Crystal; Space group; Functional; Estimated ΔE_Stokes(Ce³⁺) [eV]; Estimated FWHM of each of the two Ce³⁺ emission bands at 300 K [meV]
calcium silicon nitride (CaSiN₂); I-42d, no. 122; an estimate of Ce³⁺'s light (PBEsol ΔSCF and a learned potential's force constants); 0.20; 181